Computed values

Within DFT (PBEsol), Cd4MnS5 (I-4, No. 82) is found to have a maximum atom-resolved spin moment of 4.122 μB.
Within EV93, EuI2 (Pbca) is found to have a maximum atom-resolved spin moment of 6.690 μB.
Within vdW-DF-cx, SbCrO3 (R3c, No. 161) is found to have a maximum atom-resolved spin moment of 2.614 μB.
Li2EuGeS4 (I-42m, No. 121) ((100) plane strained biaxially by +1.5%, remaining dimensions unchanged) was studied in r2SCAN meta-GGA, where its maximum atom-resolved spin moment equals 6.554 μB.
Experimentally, Ba2NiF6 (tetragonal, I4/mmm) has an ordered moment of 1.9 μB (for Ni, 4.2 K). Ba2NiF6 (P-3m1, No. 164) was studied in rev-vdW-DF2+SOC, where its maximum atom-resolved spin moment equals 1.653 μB and its maximum absolute site-resolved orbital moment m_orb equals 0.150 μB.
Within DFT (PBEsol), Na_{Sr} in double perovskite Sr2CoMoO6 (I4/m, No. 87) (1-in-6 replacement) (remark: not the ground state) is found to have a maximum atom-resolved spin moment of 2.699 μB.
Within HSE06 hybrid DFT, FeOCl (P2/c, No. 13) (at the lattice parameters of FeOBr) is found to have a maximum atom-resolved spin moment of 4.131 μB.
In experiments on unstrained Pb2CoTeO6 (monoclinic ordered double perovskite, P21/c), the ordered moment is 2.43 μB (for Co, 5 K, neutron powder diffraction). Pb2CoTeO6 (R-3, No. 148) (+3.6% strain along [0001], no Poisson relaxation) was studied in DFT (PBEsol), where its maximum atom-resolved spin moment equals 2.547 μB, its strain-induced change in total energy equals 10.24 meV/atom and its uniaxial stress (tension positive) equals 7.259 GPa.
Within Hartree-Fock, orthorhombic perovskite ScVO3 (+1% strain along [010], no Poisson relaxation) is found to have a maximum atom-resolved spin moment of 1.715 μB.
Experimentally, unstrained Sr2LaFe3O9 (P-3c1) has an ordered moment of 3.28 μB (for Fe, 5 K, neutron powder diffraction). Sr2LaFe3O9 (P-3m1, No. 164) (ε_biax = +0.5% in the (0001) plane) was studied in HSE06 hybrid DFT, where its maximum atom-resolved spin moment equals 3.896 μB.
Within HISS, AgNi2IO6 (R3, No. 146) ((0001) plane strained biaxially by +2%, remaining dimensions unchanged) (remark: not the ground state) is found to have a maximum atom-resolved spin moment of 1.810 μB, a strain-induced change in total energy of 9.808 meV/atom and an average in-plane stress (σxx + σyy)/2 (tensile > 0) of 6.559 GPa.
CrGeF4 (C2/c, No. 15) was studied in HSE06 hybrid DFT (remark: not the ground state), where its maximum atom-resolved spin moment equals 3.299 μB.
Within HSE06 hybrid DFT, Rb2VCl3F (Immm, No. 71) (uniaxially strained by +2.4% along [001]) (remark: not the ground state) is found to have a maximum atom-resolved spin moment of 2.434 μB, a strain-induced change in total energy of 1.667 meV/atom and a uniaxial stress (tension positive) of 0.800 GPa.
EuOH (R-3m, No. 166) was studied in HSE06 hybrid DFT, where its maximum atom-resolved spin moment equals 5.933 μB.
Tl2VCl6 (Fm-3m, No. 225) was studied in HSE06 hybrid DFT, where its maximum atom-resolved spin moment equals 1.107 μB.
Within r2SCAN meta-GGA, a (010)-oriented CdNiF4 surface (Cmmm, No. 65) (film 10.4 angstroms in thickness) is found to have a maximum atom-resolved spin moment of 1.756 μB.
Eu2H3Cl (P-3m1, No. 164) (ε_biax = +1.6% in the (0001) plane) was studied in HISS, where its maximum atom-resolved spin moment equals 6.828 μB, its strain-induced change in total energy equals 2.776 meV/atom and its average in-plane stress (σxx + σyy)/2 (tensile > 0) equals 1.649 GPa.
The (100) surface of Ni4ZnO5 (C2/m) (12.8 Å film) was studied in r2SCAN meta-GGA (remark: not the ground state), where its maximum atom-resolved spin moment equals 1.681 μB.
Within r2SCAN meta-GGA, Mg4CoSTe4 (I-4, No. 82) is found to have a maximum atom-resolved spin moment of 2.396 μB.
Sr2MnO2Cl2 (I4/mmm) (-1.6% uniaxial strain along [001]) was studied in r2SCAN+rVV10, where its maximum atom-resolved spin moment equals 4.220 μB, its strain-induced change in total energy equals 1.260 meV/atom and its uniaxial stress (tension positive) equals -1.516 GPa.
MnCr6Ga6 (Immm) was studied in r2SCAN meta-GGA, where its maximum atom-resolved spin moment equals 3.935 μB.
Experimentally, NiTiO3 (R-3) has an ordered moment of 2.3 μB (for Ni, neutron diffraction). NiTiO3 (R3, No. 146) was studied in vdW-DF2, where its maximum atom-resolved spin moment equals 1.522 μB.
Within DFT (PBEsol), LiFeO6Cl (P312, No. 149) is found to have a maximum atom-resolved spin moment of 1.558 μB.
Within MN12-SX, FeCl2F6 (R-3) (at 6 GPa) is found to have a maximum atom-resolved spin moment of 2.724 μB.
TiBrI2 (Ama2, No. 40) (uniaxially strained by +2% along [010]) was studied in HSE06+D3(BJ), where its maximum atom-resolved spin moment equals 0.929 μB.
A sheet of CrSCl (bilayer, 0° twist, Cl atop Cl) was studied in DFT-LDA, where its maximum atom-resolved spin moment equals 2.751 μB.
Within DFT (PBEsol), Ge_{O} in scheelite LuVO4 (1-in-16 replacement) (remark: doubtful: differences from other cells or methods may come from unequal k-meshes, smearings or other settings) is found to have a maximum atom-resolved spin moment of 1.028 μB.
Within HSE06 hybrid DFT, YCrF6 (Fm-3m, No. 225) (at the lattice parameters of YTiF6) is found to have a maximum atom-resolved spin moment of 2.864 μB.
Within TASK, KLa2FeO6 (R-3) is found to have a maximum atom-resolved spin moment of 2.851 μB.
Within rVV10+SOC, NdOI (P4/nmm, No. 129) (at the lattice parameters of NdOAt) is found to have a maximum atom-resolved spin moment of 2.864 μB and a maximum absolute site-resolved orbital moment m_orb of 2.337 μB.
Within HSEsol, Na2MnI6 (Fm-3m) is found to have a maximum atom-resolved spin moment of 4.038 μB.
Within DFT (PBEsol), Cu2FeSnS4 (Fmm2, No. 42) is found to have a maximum atom-resolved spin moment of 2.980 μB.